Formula & Symmetry & Theory & Remark & ΔE_f [eV/atom] & experiment \\
\hline
ScSi (scandium monosilicide) & Fm3̄m, cubic & DFT-r2SCAN & - & -0.38 & - \\
Li₂ScRuO₆ & Fm3̄m, cubic & DFT-PBEsol & - & -1.72 & - \\
TaCo₅ & C2/m, monoclinic & DFT-HSE06 & doubtful & -0.13 & - \\
CsCl-type CsAu & Pm-3m & RPBE & - & -0.41 & - \\
MgMn₂Au₃ & P4/mmm, tetragonal & DFT (LDA) & not the ground state; doubtful: it includes the strain energy of another functional's geometry & 0.03 & - \\
Ba₂Co₁₂Si₇ & P6̄, hexagonal & DFT-r2SCAN & - & -0.14 & - \\
HfPt₂Se₄Te₂ & Cm, monoclinic & BEEF-vdW & - & -0.58 & - \\
orthorhombic SiS2 & Ibam & optB88-vdW & - & -0.66 & formation enthalpy -250 kJ/mol (298 K, thermochemical tables) \\